First-principles data

When AgPbBiSe$_3$ (space group #156) is calculated with r²SCAN+rVV10, the volume is 26.0 Å³/atom.

We ran r²SCAN+rVV10 on Gd$_2$SnS$_5$ (space group #55) and found that its volume is 20.9 Å³/atom. Experimentally, Gd2SnS5 (Pbam) has a volume of 20.85 Å³/atom (293 K, diffraction).

When α-Ti$_2$Be$_{17}$ is calculated with r2SCAN, the volume is 8.8 Å³/atom.

When NaErMgCl6 (space group Cc) is calculated with r²SCAN+rVV10, the volume is 24.6 Å³/atom.